r²SCAN run on CaPt7Bi2P2 [I4/mmm] finished: optical absorption per unit volume of a small spherical particle in water between 400 and 700 nm = 14 μm²/μm³, optical absorption per unit volume of a small spherical particle in water between 700 and 1350 nm = 4.0 μm²/μm³
r2SCAN+rVV10 run on CrGa2O4 [P-3m1] (remark: without LO-TO splitting) finished: top zone-centre optical mode = 604 cm⁻¹
r²SCAN run on Rh6SbW [No. 123] finished: imaginary part of the interband dielectric function at 3 eV = 25, imaginary part of the interband dielectric function at 5 eV = 8.0
rSCAN run on MoTe2 (molybdenum(IV) telluride), ultrathin sheet, in-plane strain: +3.2%, biaxial finished: workfunction = 4.99 eV
r²SCAN run on Rh3Zn8 [No. 12] finished: 4d orbital population per Rh atom (occupied states) = 8.9, normalized first moment of the occupied Rh 4d projected density of states about EF = -2.26 eV, 3d orbital population per Zn atom (occupied states) = 10, normalized first moment of the occupied Zn 3d projected density of states about EF = -7.43 eV
HSE run on A-lanthanum(III) oxide, Zr_La-v_La pair (remark: the host may rearrange around Zr_La–v_La(+1); the host may rearrange around v_La(0)) finished: binding energy of the complex for Fermi level at the host's own trapped hole's level (positive means attraction) = 0.64 eV
r2SCAN+rVV10 run on PaHBrCl [R3m] finished: calculated band gap with SOC = 0.00 eV
SevenNet-0+D3(BJ) (machine-learned potential) run on YOCl (yttrium oxide chloride) [No. 59] finished: mean atomic volume = 21.2 Å³ per atom [experiment: YOCl (P4/nmm): volume = 16.75 Å³/atom (diffraction)]
GGA-PBEsol run on Br2Cl2MgTl2 [No. 139] finished: calculated electronic band gap = 3.40 eV
r2SCAN+U run on Ca5Mn5O24Sr3Ti3 [No. 1] finished: hole effective mass at 3° from the normal to the ac plane = 3.1 m_0, m* of holes at 6° from the a-axis = 4.3 m_0, m* of holes at 6° from the normal to (001) = 7.6 m_0
r²SCAN run on K4Mo3O7(O2)4·2H2O [P-1] finished: energy above hull (E_hull) = 105 meV atom⁻¹, E_coh = 4.36 eV/atom, D_calc = 3.09 g/cm³
r2SCAN+rVV10 run on tetragonal TiAl(110)/rock-salt MgO(100) junction finished: shortest nearest-neighbor distance across the interface = 2.14 angstrom, interface dipole Δ = 1.82 eV
HSE run on NSc2 [No. 164], in the unit cell of Sc2O finished: wavenumber of the lowest-lying optical phonon at the Brillouin zone centre (negative if imaginary) = 215.4 cm⁻¹
r2SCAN+SOC run on ZrS3 [P21/m], electrons finished: max. power factor/τ (T = 300 K) = 7.0 ×10¹⁰ W/(m K² s), max. power factor/τ (T = 600 K) = 16 ×10¹⁰ W/(m K² s), max. power factor/τ (T = 900 K) = 39 ×10¹⁰ W/(m K² s)
HSE run on Mn(BF4)F [C2/c] finished: calculated electronic band gap = 6.09 eV
r²SCAN run on F7In2Zn2 [No. 12] finished: free-carrier plasma frequency = 2.16 eV, Fermi velocity vF (rms) = 3.88 ×10⁵ m/s, ρλ = 42.0 ×10⁻¹⁶ Ω m², lowest Drude plasma frequency = 0.64 eV, maximum plasma frequency = 3.61 eV, resistivity scaling figure of merit ρλ for the best axis = 15.0 ×10⁻¹⁶ Ω m²
HSE run on BaBr2P2Sr3 [No. 8] finished: calculated electronic band gap = 2.12 eV
r²SCAN run on N5Ti6 [No. 12] finished: single-crystal elastic constant C46 = 13.0 GPa
r²SCAN run on Al2Ba3F12 [No. 58] finished: ωLO,max = 701 cm⁻¹
PET-MAD-S 1.6 (machine-learned potential) run on Ge3N8Si3 [No. 166] finished: wavenumber of the lowest-lying optical phonon at the Brillouin zone centre (negative if imaginary) = 158.6 cm⁻¹, Tr(κL)/3 at 300 K = 46.47 W/m-K, lattice thermal conductivity perpendicular to the c axis at 300 K = 43.30 W/m-K, lattice contribution to the c-axis thermal conductivity at 300 K = 52.81 W/m-K, average κL at 300 K (isotopically pure) = 50.08 W/m-K
r²SCAN run on La2Pt4Al3 [Cmce] finished: electric field gradient Vzz at La = 3.95 ×10²¹ V/m², modulus of the lanthanum nuclear quadrupole coupling e²Qq/h = 19.7 MHz, highest zero-field quadrupole resonance frequency of the La nuclei = 4.16 MHz
r²SCAN run on raspite (lead(II) tungstate), at a temperature of 600 K finished: κL ∥ a (within one 100 nm grain) = 0.83 W/m-K, κL along b in a single 100 nm grain = 1.1 W/m-K, lattice contribution to the thermal conductivity along c within one grain of size 100 nm = 0.70 W/m-K
r2SCAN+rVV10 with HSE06 band edges run on cubic Ir(100) contact on α-CdP2(100) (remark: this method failed a lab check: a barrier's change between two metals on one substrate) finished: n-type barrier height = 1.09 eV, p-type barrier height = 1.03 eV
HSE run on SrB2Se4 [Cccm] finished: calculated electronic band gap = 2.59 eV